Computed values

## iron monoantimonide/a-HfSiO<sub>4</sub> interface
r²SCAN results
remark: a learned potential made the glass
Φ<sub>m</sub> of the separated electrode: 4.430 eV
rigid work of separation: 0.169 J/m2

## ZnGa2Se4 in P-42m, Se vacancy
r²SCAN with HSE06 band edges results
remark: further charges may be stable
ZPL for capture of a valence-band hole (initial charge state +1): 1.17 eV
reorganisation energy λ for hole capture by a centre of charge +1: 0.93 eV
avg. phonon energy (h⁺ capture at q = +1): 15 meV
lower bound to the Huang-Rhys S factor for hole capture at a centre in charge state +1: 61.8
classical hole capture barrier from the configuration coordinate diagram (initial charge +1): 0.02 eV

## ordered In<sub>0.75</sub>Al<sub>0.25</sub>N in Cm
GGA-PBEsol results
harmonic mean of the directional hole effective masses: 0.175 m_0

## BaSn2O3 in Imma
r²SCAN results
ΔH<sub>f</sub>: -2.0 eV/atom

## BiAtBr4 in C2/c
r²SCAN+rVV10 results
centroid of the occupied Br 4p PDOS (E<sub>VBM</sub> = 0): -2.31 eV

## HfTe<sub>5</sub> in Cm
r²SCAN shifted to the HSE06 gap + SOC results
calculated E<sub>onset</sub> − E<sub>g</sub>: 0.31 eV
energy at which direct absorption first reaches 10 per micrometre: 0.90 eV
optical absorption coefficient for vertical transitions at a wavelength of 589 nm: 61 per μm
ideal solar cell efficiency η (thickness L = 0.5 μm, direct absorption): 4.9 %

## BaIrBi<sub>2</sub> in Cmcm
GGA-PBEsol results
density: 10.59 g/cm³
mean distance to the closest neighbouring atom: 2.912 Å
lattice constant a: 4.892 Å
lattice parameter b: 19.21 Å
c-axis length: 4.987 Å
average distance from the Ir site to its 5 nearest neighbors: 2.736 Å

## RbTlGeOSe2 in C2/m
r²SCAN+rVV10 results
ΔE<sub>hull</sub>: 29 meV per atom
crystal binding energy relative to isolated atoms: 3.65 eV/atom
density: 5.36 g/cm³
heat of formation with spin-orbit effects included: -1.047 eV/atom

## Mo<sub>6</sub>Co<sub>7</sub> in R-3m, uniaxially strained by +1.6% along [0001]
PBEsol+DMFT results
largest screened d-shell local moment in the paramagnetic phase: 0.504 μB
instantaneous d-shell moment (maximum over sites): 1.804 μB
m*/m<sub>band</sub>: 1.429

## Sc<sub>3</sub>As<sub>2</sub>S in Immm, (010) surface
r²SCAN+rVV10 results
surface energy per unit area: 0.9 J/m2

## yttrium nitride (100)/aluminum fluoride (01-12)
r²SCAN+rVV10 with HSE06 band edges results
VBM of YN relative to AlF<sub>3</sub>: 9.41 eV
CBM of YN relative to AlF<sub>3</sub>: -0.271 eV

## NaCl-type SrO
MACE-MPA-0 (machine-learned potential) results
bulk modulus K: 86 GPa
measured: bulk modulus 88 GPa (ultrasonic pulse-echo)

## BeMg<sub>3</sub>O<sub>4</sub> in I-42m
r²SCAN+D3(BJ) results
conduction-band effective mass: 0.38 m_0

## LuYGaSbO<sub>7</sub> in P4<sub>1</sub>22
HSE results
calculated minimum direct band gap: 4.21 eV

## C<sub>6</sub>H<sub>6</sub>CdN<sub>10</sub>O<sub>2</sub>S in P-1
r²SCAN+rVV10 results
average net Bader charge per Cd atom: 1.31 e
average net Bader charge per C atom: 0.62 e
average net Bader charge per O atom: -1.35 e
average net Bader charge per N atom: -0.70 e
average net Bader charge per H atom: 0.16 e
average net Bader charge per S atom: 3.71 e

## coesite (SiO<sub>2</sub>)
r²SCAN results
vibrational contribution to the free energy at 50 K: 105 meV per atom
vibrational contribution to the free energy at 100 K: 105 meV per atom
vibrational contribution to the free energy at 200 K: 99 meV per atom
vibrational contribution to the free energy at 298 K: 88 meV per atom
vibrational contribution to the free energy at 600 K: 26 meV per atom
vibrational contribution to the free energy at 1000 K: -106 meV per atom

## Fe7Pt in Im-3m
r²SCAN results
modulus of the Pt atomic spin moment with SO coupling: 0.59 μB
total spin moment (SOC included): 20.06 μB per formula unit

## ordered Ga<sub>0.5</sub>Al<sub>1.5</sub>O<sub>3</sub> in R-3, N<sub>O</sub>, Wyck. 18f, x/a = 0.01, y/b = 0.71, z/c = 0.37
r²SCAN with HSE06 band edges results
remark: further charges may be stable
ZPL (e⁻ capture at q = 0): 4.10 eV
Franck–Condon relaxation energy on electron trapping by the 0 charge state: 1.30 eV
mean phonon energy ħω for electron capture at q = 0: 75 meV
lower bound on the Huang–Rhys factor S for electron capture in charge state 0: 17.2
peak emission energy E<sub>em</sub> for electron capture at charge 0 (if radiative): 2.81 eV

## CsRbGa2O4 in I-4
r²SCAN results
harmonic mean of the directional hole effective masses: 2.416 m_0

## Ra<sub>2</sub>AmSbO<sub>6</sub> in R-3m
r²SCAN results
number of electrons in occupied 6d states per Am atom: 1.5
centroid of the occupied Am 6d PDOS (E<sub>VBM</sub> = 0): -5.00 eV
number of electrons in occupied 5f states per Am atom: 6.3
centroid of the occupied Am 5f PDOS (E<sub>VBM</sub> = 0): -0.87 eV
number of electrons in occupied 5s states per Sb atom: 0.7
centroid of the occupied Sb 5s PDOS (E<sub>VBM</sub> = 0): -9.39 eV

## Sn<sub>2</sub>GeS<sub>3</sub>Se<sub>3</sub> in P3m1
r²SCAN+D3(BJ)-ATM results
ΔH<sub>f</sub>: -0.4 eV/atom

## Sr<sub>4</sub>N<sub>2</sub>IBr in R-3m
r²SCAN+rVV10 results
ΔH<sub>f</sub>: -1.5 eV/atom

## CaSbAs in Cmcm
r²SCAN+rVV10 results
ε″ (interband, 0.5 eV): 44
ε″ (interband, 0.75 eV): 39
ε″ (interband, 1 eV): 32
ε″ (interband, 1.25 eV): 20
ε″ (interband, 1.5 eV): 14
ε″ (interband, 2 eV): 8.0

## HfGe, film with its surfaces parallel to the (001) planes, thickness ≈ 10 Å, Si substituted for the outermost Ge
GGA-PBEsol results
E<sub>vac</sub> − E<sub>F</sub>: 3.7 eV